Computed values

Cs$_{4}$NiPtSb$_{4}$ (C2/m); HSE06 hybrid DFT; calculated least direct gap: 1.46 eV
BiSiTe$_{3}$ (R$\bar{3}$); HSE06 hybrid DFT; calculated least direct gap: 1.24 eV; vs observed: band gap = 0.25 eV (infrared absorption edge)